DFT results

At the SCAN level, ZrTiMoN3 [I4mm] (remark: doubtful: it includes the strain energy of another functional's geometry) shows a formation energy from the elements of -1.4 eV atom⁻¹.

At the r2SCAN level, the Nb-Mo-Cu compound Nb₆Mo₅Cu [Immm, No. 71] shows a formation energy from the elements of -0.1 eV atom⁻¹.

According to r2SCAN+rVV10, rock-salt HgSe [Fm-3m, No. 225] has a formation energy from the elements of -0.1 eV atom⁻¹. Measurements on HgSe (α, F-43m) find a formation enthalpy of -57.011 kJ/mol, or -0.29544 eV/atom (298 K).

At the LDA level, Sc3Pd2Pt [P4/mmm] (remark: doubtful: it includes the strain energy of another functional's geometry) shows a formation energy from the elements of -1.0 eV atom⁻¹.

At the rev-vdW-DF2 level, LiAlO2 [P41212] shows a formation energy from the elements of -2.9 eV atom⁻¹. Measurements on LiAlO2 (P41212) find a formation enthalpy of -1190 kJ/mol (298 K, Kubaschewski's thermochemical tables).

At the r2SCAN level, beryllium mercury sulfide (BeHgS₂) [P-4m2, No. 115] shows a formation energy from the elements of -0.6 eV atom⁻¹.

At the r2SCAN level, Ni4Au2Ge7 [C2/m] shows a formation energy from the elements of -0.1 eV atom⁻¹.

According to MS1, the Ca-Ni-Al compound CaNi₂Al [R-3m, No. 166] has a formation energy from the elements of -0.3 eV atom⁻¹.

According to PBEsol, lead zinc telluride (Pb₃ZnTe₄) [R-3m, No. 166] has a formation energy from the elements of -0.3 eV atom⁻¹.

According to PBEsol, Al₂InNAs₂ [Imm2, No. 44] has a formation energy from the elements of -0.4 eV atom⁻¹.

According to TM, lanthanum chromium boride (LaCrB₄) [Cmmm, No. 65] (remark: doubtful: it includes the strain energy of another functional's geometry) has a formation energy from the elements of -0.5 eV atom⁻¹.

At the r2SCAN level, the Pr-Ni-Pb compound Pr₅NiPb₃ [P6₃/mcm, No. 193] shows a formation energy from the elements of -0.6 eV atom⁻¹.

At the r2SCAN level, BePuO4(OH) [C2/c] shows a formation energy from the elements of -2.1 eV atom⁻¹.

At the PET-OMATPES (a learned potential that was trained on r2SCAN), at its own relaxed structure and not DFT's level, tetragonal CsO₂ shows a formation energy from the elements of -0.9 eV atom⁻¹. Experiment gives CsO2 (I4/mmm) a formation enthalpy of -286.2 kJ/mol (single crystal, 298 K).

According to r2SCAN, Sc2SiS [R-3m] has a formation energy from the elements of -1.4 eV atom⁻¹.

According to r2SCAN, niobium gallium boride (Nb₄GaB) [Cmcm, No. 63] has a formation energy from the elements of -0.4 eV atom⁻¹.

According to r2SCAN+D4, zirconium niobium telluride (ZrNb₂Te₆) [P-31m, No. 162] (ISPIN = 1) has a formation energy from the elements of -0.7 eV atom⁻¹.

At the PET-OMat-S (machine-learned potential) level, cesium thallium lithium bromide (CsTlLi₂Br₄) [I-42m, No. 121] shows a formation energy from the elements of -1.5 eV atom⁻¹.

According to MS2, cesium thallium indium bromide (CsTlIn₂Br₄) [P2/m, No. 10] (remark: doubtful: it includes the strain energy of another functional's geometry) has a formation energy from the elements of -1.0 eV atom⁻¹.

At the r2SCAN+rVV10 level, TlLaSnBr6 [P-31c] shows a formation energy from the elements of -1.4 eV atom⁻¹.

At the r2SCAN level, Sr6YAl(BO3)6 [R-3] shows a formation energy from the elements of -3.1 eV atom⁻¹.

At the r2SCAN level, Si₃As₄ [C2/m, No. 12] shows a formation energy from the elements of -0.1 eV atom⁻¹.

At the r2SCAN level, wurtzite-derived Zn₂PN₃ shows a formation energy from the elements of -0.5 eV atom⁻¹.

At the r2SCAN level, the Ca-Mg-Ag compound Ca₃Mg₄Ag₄ [Immm, No. 71] shows a formation energy from the elements of -0.2 eV atom⁻¹.

At the PET-OMat-S (machine-learned potential) level, the Ta-V-Pd compound TaV₃Pd₄ [I4mm, No. 107] shows a formation energy from the elements of -0.2 eV atom⁻¹.

According to r2SCAN+D3(BJ), the Mg-W-Au compound Mg₂WAu₃ [P4/mmm, No. 123] has a formation energy from the elements of -0.2 eV atom⁻¹.

According to r2SCAN, Ac6UO12 [R-3] has a formation energy from the elements of -3.7 eV atom⁻¹.

At the PET-OMat-S+D3(BJ) (machine-learned potential) level, As₃PSe₆ [Pm, No. 6] shows a formation energy from the elements of -0.1 eV atom⁻¹.

According to PET-MAD-S 1.6 (machine-learned potential), BAl₄As₄Sb [I-4m2, No. 119] has a formation energy from the elements of -0.3 eV atom⁻¹.

According to MACE-MPA-0 (machine-learned potential), Cs2RbBr3 [P-3m1] has a formation energy from the elements of -1.9 eV atom⁻¹.

According to r2SCAN, YCoGa4 [Cmcm] has a formation energy from the elements of -0.5 eV atom⁻¹.

According to r2SCAN, Ag₂SiTe₃ [Imm2, No. 44] has a formation energy from the elements of -0.1 eV atom⁻¹.